Calculated properties

Crystal	Space group	Case	experimental value	Method	Remark	Result
orthorhombic NbGe	P212121	-	-	r²SCAN	-	ratio of absorption cross-section to particle volume for a small sphere suspended in water at wavelengths of 400 to 700 nm 12 μm²/μm³; ratio of absorption cross-section to particle volume for a small sphere suspended in water at wavelengths of 700 to 1350 nm 4.0 μm²/μm³
orthorhombic RbAgThSe3	Cmcm	-	-	r²SCAN+rVV10	-	ω_max 204 1/cm; maximum ωLO(Γ) 204 1/cm; centroid of the phonon DOS 111 1/cm; Debye temperature from the mean phonon frequency 212 K; largest phonon band gap 13 1/cm; zero-point energy (ZPE) 20.6 meV per atom
monoclinic YLuTa2O8	C2	-	-	HSE06	-	highest Gamma-point phonon wavenumber of the calculated cell 832.4 1/cm; excess enthalpy over a mechanical mixture of C2/c YTaO4 and C2/c LuTaO4 0.757 meV per atom
monoclinic MgCoAs2O7	P21/c	-	-	r²SCAN+U	-	nearest-neighbour bond length d(As–O) 1.65 Å; nearest-neighbour bond length d(Co–O) 1.98 Å; nearest-neighbour bond length d(Mg–O) 2.05 Å
monoclinic Rb6AlSb3	P21/m	p-type carriers	-	r²SCAN + spin-orbit coupling	The undoped crystal's own electrons and holes change the coefficient by 10 μV/K or more up to 10¹⁸ per cm³ at 600 K and up to 10¹⁹ at 900 K, and the second set's often at heavier doping and lower temperature too. Those values, of which some even have their sign reversed, hang on the gap, and on giving electrons and holes the same relaxation time. r2SCAN usually makes a gap too narrow. HSE06 gives these bands a gap of 0.89 eV	thermopower at room temperature for a doping level of 1e+18 cm⁻³ 550 μV K⁻¹; thermopower at room temperature for a doping level of 1e+19 cm⁻³ 354 μV K⁻¹; thermopower at room temperature for a doping level of 1e+20 cm⁻³ 167 μV K⁻¹
monoclinic CuPtGe2O7	C2/m	-	-	r²SCAN+U	-	average volume per atom 10.0 A^3/atom
monoclinic Mg2HfO4	C2/m	electron carriers	-	HSE06 + spin-orbit coupling	-	thermopower at 900 K for a doping level of 1e+18 cm⁻³ -565 μV K⁻¹; thermopower at 900 K for a doping level of 1e+19 cm⁻³ -368 μV K⁻¹; thermopower at 900 K for a doping level of 1e+20 cm⁻³ -183 μV K⁻¹; thermopower at 900 K for a doping level of 1e+21 cm⁻³ -64 μV K⁻¹
cubic Co3NiSi8	Pm-3m	-	-	r²SCAN	-	E_f -0.42 eV atom⁻¹
monoclinic Li(H2SeO3)(HSeO3) (lithium trihydrogen selenite)	Pc	-	-	r²SCAN	-	Vzz at the Li nucleus -0.048 ×10²¹ V/m²; η of the EFG at Li 0.84; magnitude of the Li quadrupole coupling constant 0.046 MHz; highest nuclear quadrupole resonance frequency of lithium 0.026 MHz
R-3c Ga2O3(01-12) on P42/nmc ZrO2(001)	-	-	the interface of Ga2O3 with ZrO2: valence band offset 0.3 eV (ZrO2's edge is the higher, Ga2O3 is beta phase); the interface of ZrO2 with Ga2O3 (β): conduction band offset 1.2 eV (in size, (-201) face, ZrO2 by ALD)	r²SCAN+rVV10 with HSE06 band edges	-	Ev(film) - Ev(substrate) 0.297 eV; Ec(film) - Ec(substrate) -0.761 eV
amorphous B26C65N9 (2.382 g/cc)	-	-	-	r²SCAN+rVV10	a learned potential made the glass; this method failed its lab check; its conductivities tend to be low	AF thermal conductivity at 600 K 2.79 W/(m·K)
monoclinic Pt3Bi2S2	C2/m	-	-	r²SCAN	-	DOS(EF) (with SOC) 0.30 per eV per atom
Ti3Zn2Ga	P4/mmm	-0.75% biaxial strain in the (001) plane	-	HISS	-	minimum optical phonon frequency ω_min at the Γ point (imaginary modes negative) 104.6 1/cm
orthorhombic Ho2Au	Pnma	-	-	r²SCAN	-	interband imaginary permittivity ε″ at 0.5 eV 44; interband imaginary permittivity ε″ at 0.75 eV 27; interband imaginary permittivity ε″ at 1 eV 24; interband imaginary permittivity ε″ at 1.25 eV 24; interband imaginary permittivity ε″ at 1.5 eV 22; interband imaginary permittivity ε″ at 2 eV 19
monoclinic InGa2As3	Cc	at a temperature of 600 K	-	r²SCAN+rVV10	-	phonon thermal conductivity along the a axis 8.0 W/(m·K); phonon thermal conductivity along b 7.2 W/(m·K); lattice part of the thermal conductivity along c 7.5 W/(m·K)
LaV3O9	P21/m	interstitial La	-	HSE06	-	E(3+/0) - E_VBM 2.84 eV; E_CBM - E(3+/0) 1.36 eV
tetragonal Ca2Pd3AuSi4	P-4m2	-	-	r²SCAN	-	reflectivity at 450 nm 42 %; reflectivity at 550 nm 53 %; reflectivity at 633 nm 63 %; reflectivity at 650 nm 63 %
tetragonal Y5Ru3	I4/mcm	-	-	r²SCAN	-	⟨ε2^inter⟩ (800–2500 nm) 42
Sc4O4S3	Amm2	-	-	r²SCAN shifted to the HSE06 gap	-	computed onset energy in excess of the band gap Eg 0.85 eV; energy at which direct absorption first reaches 10 per micrometre 3.50 eV; optical absorption coefficient for vertical transitions at a wavelength of 589 nm 0.00 per μm; ideal solar conversion efficiency of a 0.5 micron thick PV cell without phonon-assisted absorption 1.7 %
orthorhombic BaInSn	Imm2	-	-	r²SCAN	-	average Bader volume per Ba atom 30.9 Å^3; average Bader volume per In atom 31.8 Å^3; average Bader volume per Sn atom 41.7 Å^3
wurtzite indium arsenide	-	+2% strain applied along the [11-20] axis	-	GGA-PBEsol	-	minimum optical phonon frequency ω_min at the Γ point (imaginary modes negative) 38.41 1/cm
hcp hafnium	-	dilute solid solution of ruthenium	-	r²SCAN	it replaces Hf	E_sol relative to the pure solute element 0.51 eV; ΔH_soln (at solute saturation) 2.24 eV; ΔV -11.7 Å³ per solute atom
cubic BaSiF6 (barium hexafluorosilicate)	Fm-3m	+1.5% (001) biaxial strain	unstrained BaSiF6 (R-3m): volume 13.08 Å³/atom (diffraction)	r²SCAN	-	average volume per atom 20.2 A^3/atom
AlN (aluminum nitride)	-	Y incorporated on the Al sublattice complexed with Ge incorporated on the Al sublattice	-	HSE06	-	total magnetization for charge state q = +1 0 μB